Simulation summary

BaPuTiO6 in P-31c by r2SCAN+U → volume 16.1 Å³/atom
PdSe in P42/mmc by r²SCAN → volume 21.9 Å³/atom; vs experiment: PdSe (P42/mbc): volume 19.50 Å³/atom (153 K, diffraction)
La3Tl2Ga in P-3m1 by r²SCAN → volume 30.0 Å³/atom
hexagonal La₃Mg₃Pt₂Cu in P6̄2m, no. 189 by r²SCAN → volume 23.6 Å³/atom
Na4ScPa3Se8 in R-3m by r2SCAN+rVV10 → volume 24.9 Å³/atom
Ba2CuFeO3S in P4/nmm by MACE-MPA-0 (machine-learned potential) → volume 16.9 Å³/atom
tetragonal Cs₂TeBr₄I₂ in I4/mmm, no. 139 by SCAN → volume 40.3 Å³/atom
tetragonal Sc₄Rh₃Au in P4/mmm, no. 123 by r²SCAN → volume 17.3 Å³/atom